DFT results

intermetallic RhAl (space group P3m1)
functional: PW91
density of states within about 0.2 eV of the Fermi level: 0.690 states/eV per atom
mean Fermi velocity: 4.763 10⁵ m/s

ε-Ti2N, +1.6% axial strain in the [110] direction
functional: GGA-PBEsol
density of states within about 0.2 eV of the Fermi level: 0.481 states/eV per atom
Drude plasma energy (mean over directions): 3.805 eV
resistivity times mean free path, ρλ (mean over directions): 12.99 10⁻¹⁶ Ω m²
energy relative to the unstrained cell: 3.541 meV/atom
uniaxial stress, positive in tension: 5.837 GPa

intermetallic LaPt5 (space group P6/mmm)
functional: GGA-PBEsol
density of states within about 0.2 eV of the Fermi level: 0.717 states/eV per atom
Drude plasma energy (mean over directions): 4.935 eV
Drude plasma energy (in the basal plane): 4.232 eV
Drude plasma energy (along c): 6.103 eV
resistivity times mean free path, ρλ (mean over directions): 10.63 10⁻¹⁶ Ω m²
resistivity times mean free path, ρλ (in the basal plane): 14.09 10⁻¹⁶ Ω m²

Nb2CN (space group P3m1)
functional: PW91
density of states within about 0.2 eV of the Fermi level: 0.702 states/eV per atom
mean Fermi velocity: 3.651 10⁵ m/s

W3TaSi5 (space group Cm)
functional: TPSS
density of states within about 0.2 eV of the Fermi level: 0.376 states/eV per atom

Be (space group P63/mmc)
functional: GGA-PBE
density of states within about 0.2 eV of the Fermi level: 0.060 states/eV per atom
shear modulus (Hill average): 157.2 GPa
Young's modulus (Hill average): 332.2 GPa
elastic constant C11: 316.1 GPa
elastic constant C12: 31.99 GPa
elastic constant C13: 13.16 GPa
measured: shear modulus 150 GPa (polycrystal), Young's modulus 300 GPa (hcp, 293 K), C11 288.8 GPa (hcp, single crystal, 298 K, adiabatic), C12 26.7 GPa (hcp, single crystal), C13 14 GPa (single crystal, 300 K)

tantalum ruthenium nitride Ta2RuN3 (space group P-62m)
functional: r2SCAN+SOC
density of states within about 0.2 eV of the Fermi level: 0.338 states/eV per atom
Drude plasma energy (mean over directions): 4.056 eV
Drude plasma energy (in the basal plane): 3.252 eV
Drude plasma energy (along c): 5.310 eV
resistivity times mean free path, ρλ (mean over directions): 14.88 10⁻¹⁶ Ω m²
resistivity times mean free path, ρλ (in the basal plane): 20.85 10⁻¹⁶ Ω m²

lanthanum aluminum germanide LaAl2Ge2 (space group P-3m1), +2% axial strain in the [0001] direction
functional: GGA-PBE
density of states within about 0.2 eV of the Fermi level: 0.377 states/eV per atom
energy relative to the unstrained cell: 2.495 meV/atom
uniaxial stress, positive in tension: 1.573 GPa

GeAs (space group I4mm), (100)-oriented surface, 16.8 Å thick film
functional: WC
remark: doubtful
density of states within about 0.2 eV of the Fermi level: 0.383 states/eV per atom

Y2C (space group R-3m), -3% uniaxial strain along [0001]
functional: GGA-PBE
density of states within about 0.2 eV of the Fermi level: 0.953 states/eV per atom
mean Fermi velocity: 2.056 10⁵ m/s
energy relative to the unstrained cell: 6.719 meV/atom
uniaxial stress, positive in tension: -3.174 GPa

fcc Au
functional: LDA+SOC
density of states within about 0.2 eV of the Fermi level: 0.308 states/eV per atom
mean Fermi velocity: 12.49 10⁵ m/s
Drude plasma energy (mean over directions): 8.614 eV
resistivity times mean free path, ρλ (mean over directions): 8.361 10⁻¹⁶ Ω m²
measured: plasma energy 9.03 eV (Drude fit by eye to infrared optical constants)

rubidium niobium fluoride RbNbF3 (space group Pm-3m), at 12 GPa
functional: DFT-LDA
density of states within about 0.2 eV of the Fermi level: 0.993 states/eV per atom

δ-Al3Ni2
functional: GGA-PBE
density of states within about 0.2 eV of the Fermi level: 0.273 states/eV per atom

PtAu (space group P4/mmm)
functional: GGA-PBE
density of states within about 0.2 eV of the Fermi level: 0.790 states/eV per atom
mean Fermi velocity: 5.205 10⁵ m/s
Drude plasma energy (mean over directions): 7.012 eV
Drude plasma energy (in the basal plane): 7.224 eV
Drude plasma energy (along c): 6.568 eV
resistivity times mean free path, ρλ (mean over directions): 7.380 10⁻¹⁶ Ω m²

LaZn (space group Pm-3m)
functional: LDA (VWN)
density of states within about 0.2 eV of the Fermi level: 1.011 states/eV per atom
mean Fermi velocity: 4.424 10⁵ m/s

IrPtSi2 (space group P4/mmm), on the lattice of IrPtAl2
functional: GGA-PBEsol
density of states within about 0.2 eV of the Fermi level: 0.706 states/eV per atom
mean Fermi velocity: 5.282 10⁵ m/s
Drude plasma energy (mean over directions): 7.269 eV
Drude plasma energy (in the basal plane): 6.784 eV
Drude plasma energy (along c): 8.152 eV
resistivity times mean free path, ρλ (mean over directions): 6.606 10⁻¹⁶ Ω m²

YRu2P2 (space group I4/mmm)
functional: r²SCAN
density of states within about 0.2 eV of the Fermi level: 0.346 states/eV per atom

Ge3C (space group P-4m2)
functional: GFN1-xTB (tight binding)
density of states within about 0.2 eV of the Fermi level: 0.065 states/eV per atom
shear modulus (Hill average): 46.73 GPa
Young's modulus (Hill average): 120.5 GPa
elastic constant C11: 163.8 GPa
elastic constant C12: 56.78 GPa
elastic constant C13: 66.74 GPa

diamond-cubic Ge (space group Fd-3m), -0.75% biaxial strain in the (001) plane
functional: GFN1-xTB (tight binding)
density of states within about 0.2 eV of the Fermi level: 0.026 states/eV per atom
energy relative to the unstrained cell: 0.955 meV/atom
mean in-plane stress, positive in tension: -0.800 GPa

intermetallic Pt3Cu (space group Pm-3m), at the lattice parameters of Au3Cu
functional: GGA-PBEsol
remark: doubtful
density of states within about 0.2 eV of the Fermi level: 0.957 states/eV per atom

alpha-Sn, +2% uniaxial deformation along [111], cell otherwise fixed
functional: GGA-PBEsol
density of states within about 0.2 eV of the Fermi level: 0.082 states/eV per atom
energy relative to the unstrained cell: 2.957 meV/atom
uniaxial stress, positive in tension: 1.385 GPa

full-Heusler LiPd2Ge, -3% axial strain in the [001] direction
functional: GGA-PBEsol
density of states within about 0.2 eV of the Fermi level: 0.464 states/eV per atom
mean Fermi velocity: 6.741 10⁵ m/s
Drude plasma energy (mean over directions): 6.995 eV
Drude plasma energy (in the basal plane): 7.336 eV
Drude plasma energy (along c): 6.258 eV
resistivity times mean free path, ρλ (mean over directions): 7.870 10⁻¹⁶ Ω m²

hcp Y
functional: LDA (VWN)
density of states within about 0.2 eV of the Fermi level: 1.957 states/eV per atom

tantalum hafnium carbide TaHf2C3 (space group P-3m1)
functional: AM05
density of states within about 0.2 eV of the Fermi level: 0.230 states/eV per atom

intermetallic CaPd5 (space group P6/mmm)
functional: PW91
density of states within about 0.2 eV of the Fermi level: 0.933 states/eV per atom

intermetallic MoTaW2 (space group P4/mmm), at the lattice parameters of TiTaW2
functional: GGA-PBE
density of states within about 0.2 eV of the Fermi level: 0.386 states/eV per atom
mean Fermi velocity: 7.577 10⁵ m/s

D022 NbAl3 (space group I4/mmm)
functional: GGA-PBEsol
density of states within about 0.2 eV of the Fermi level: 0.133 states/eV per atom
shear modulus (Hill average): 110.8 GPa
Young's modulus (Hill average): 260.5 GPa
elastic constant C11: 258.4 GPa
elastic constant C12: 101.2 GPa
elastic constant C13: 50.42 GPa

ordered MnP0.5As0.5 (space group Pmc21)
functional: AM05
density of states within about 0.2 eV of the Fermi level: 0.531 states/eV per atom
spin polarisation near the Fermi level: -51.70 %
largest spin moment on one atom: 1.539 μB

silver indium sulfide AgInS2 (space group R-3m)
functional: GGA-PBEsol
density of states within about 0.2 eV of the Fermi level: 0.193 states/eV per atom
mean Fermi velocity: 3.402 10⁵ m/s
elastic constant C11: 132.2 GPa
elastic constant C12: 62.64 GPa
elastic constant C13: 62.91 GPa
elastic constant C33: 109.7 GPa

Ag2Cd (space group Immm)
functional: r²SCAN
density of states within about 0.2 eV of the Fermi level: 0.287 states/eV per atom

InGa2PBi2 (space group I-4m2)
functional: r2SCAN+D4
density of states within about 0.2 eV of the Fermi level: 0.075 states/eV per atom

intermetallic RuCo (space group R-3m), shear strain of +1.12% between the [11-20] and [0001] directions
functional: GGA-PBEsol
remark: not the ground state
density of states within about 0.2 eV of the Fermi level: 1.379 states/eV per atom
mean Fermi velocity: 4.054 10⁵ m/s
spin polarisation near the Fermi level: -7.82 %
largest spin moment on one atom: 0.918 μB
energy relative to the unstrained cell: 0.718 meV/atom
shear stress: 1.701 GPa